Simulation summary

PBE run on Na3YBr6 (P-31c) finished: mass density = 3.22 g/cc, E_compound − E_competing phases = -1 meV/atom, E_coh per atom = 3.29 eV atom⁻¹
r2SCAN+rVV10 run on ThOTe (P4/nmm) finished: mass density = 9.58 g/cc, E_coh per atom = 6.84 eV atom⁻¹; vs measured: density = 9.72 g/cm³ (PbFCl type, X-ray density, X-ray diffraction)
PET-OMAD-S (machine-learned potential) run on alpha-Mg, at 2 GPa finished: volume per atom = 21.3 Å³ per atom; vs measured: Mg (P63/mmc) at ambient pressure: volume = 23.79 Å³/atom (diffraction)
vdW-DF-C09 run on B1 ScP finished: density of states within about 0.2 eV of the Fermi energy = 0.131 states/eV per atom
PET-MAD-S 1.6 (machine-learned potential) run on antiperovskite Sc3InN (Pm-3m) finished: volume per atom = 17.7 Å³ per atom; vs measured: volume = 17.60 Å³/atom (diffraction)
PBEsol run on CoNiBe2 (Fm-3m) finished: phonon-limited electrical resistivity at 300 K in the lowest-resistivity direction = 3.72 μΩ·cm, electrical resistivity anisotropy ratio (max/min) = 1.00, resistivity of a square wire of width 8 nm at 300 K = 14.2 μΩ·cm
r2SCAN+rVV10 run on hexagonal BaTiS3 (P6_3/mmc) finished: mass density = 4.10 g/cc, E_compound − E_competing phases = 11 meV/atom, E_coh per atom = 5.24 eV atom⁻¹
MACE-MPA-0 (machine-learned potential) run on HfTi3Ge2Si6 (P2) finished: volume per atom = 15.1 Å³ per atom
PBE run on YMg3 (R-3m) finished: volume per atom = 25.4 Å³ per atom
r2SCAN+rVV10 run on NbO2(ClO2) (Cc) finished: magnetic moment per atom = 0.00 μB per atom
PBEsol run on alpha-GeTe (R3m), -1.6% biaxial strain in the (0001) plane finished: elastic stiffness constant C33 = 56.24 GPa, elastic stiffness constant C44 = 48.50 GPa, strain energy E_s = 4.418 meV/atom, avg. in-plane stress (+ = tension) = -1.703 GPa, Poisson's ratio ν_H in the Hill approximation = 0.192, longitudinal sound speed in the polycrystalline material = 3.825 km/s; vs measured: unstrained GeTe (R3m): Poisson's ratio = 0.27 (resonant ultrasound spectroscopy at room temperature), longitudinal speed of sound = 3437 m/s
PBEsol run on Li2HgBr4 (I-42m) finished: volume per atom = 28.4 Å³ per atom
r2SCAN+rVV10 run on TlCl (I4_1/amd) finished: volume per atom = 29.7 Å³ per atom; vs measured: TlCl (Pm-3m): volume = 29.68 Å³/atom (diffraction)
r²SCAN run on α-Si3N4 finished: mass density = 3.19 g/cc, E_compound − E_competing phases = -497 meV/atom, E_coh per atom = 6.02 eV atom⁻¹; vs measured: density = 3.2 g/cm³ (α, ceramic, hot pressed), cohesive energy = 3993.2 kJ/mol, or 5.9124 eV per atom (α)
DD-r2SCANH with spin-orbit coupling run on TaO2F (P3_121) finished: calculated band gap = 5.83 eV; vs measured: TaO2F (perovskite-type with empty A site, Pm-3m): band gap = 4.1 eV (powder, diffuse reflectance)
r2SCAN+U run on Mn3CrO8 (P1) finished: highest magnetic moment on any atom = 2.64 Bohr magnetons, saturation magnetic polarisation J_s = 0.00 T, min(E_non-FM) − E_FM = -10 meV per magnetic atom
PBEsol+DMFT at 600 K with a fixed double counting run on Mn3P4 (C2/m), double counting: fixed, kelvin: 600 finished: minimum of the magnetic-ion character at the VBM and at the CBM (DMFT, 0 if gapless or if the gap is set by a wide band) = 0.0 %
r2SCAN+rVV10 run on RhTe6Cl3 (R-3c) finished: m_h* along the heaviest direction = 0.87 mₑ, separation ΔE between the top valence band and the next lower band at the hole band edge = 0.00 eV, minimum CB to CB+1 separation ΔE_min around the CBM = 0.00 eV, minimum VB1–VB2 splitting over states near the VBM = 0.00 eV, absolute CBM offset between spin channels = 0.00 eV, abs(E_v↑ − E_v↓) = 0.00 eV
PET-OMat-S (machine-learned potential) run on Hf4NbC5 (I4/mmm) finished: polycrystalline shear modulus in the Voigt-Reuss-Hill approximation = 175.9 GPa, Young's modulus (Voigt–Reuss–Hill average) = 424.9 GPa, elastic stiffness constant C11 = 472.0 GPa, elastic stiffness constant C12 = 149.6 GPa, elastic stiffness constant C13 = 104.5 GPa, elastic stiffness constant C33 = 520.5 GPa
PET-MAD-S 1.6 (machine-learned potential) run on TiZr2NbN4 (P-6m2) finished: incompressibility = 240 GPa
r²SCAN run on Sn2Ta2O7 (Cc) finished: magnetic moment per atom = 0.00 μB per atom
PBE run on LuY2C6 (I4/mmm), wavelength: 633, thickness: 10 finished: b* = 32, C*_ab = 34, solar-weighted absorptance of a planar surface = 15 %, visible light transmittance of a 10 nm thick film = 85 %, spectral width of the hyperbolic region = 0.20 eV
r²SCAN run on ScC2 (P6/mmm), on the lattice of ScB2 finished: calculated band gap = 0.00 eV
r²SCAN run on ZnTiWO6 (R3) finished: mass density = 6.31 g/cc, E_compound − E_competing phases = 94 meV/atom, E_coh per atom = 5.91 eV atom⁻¹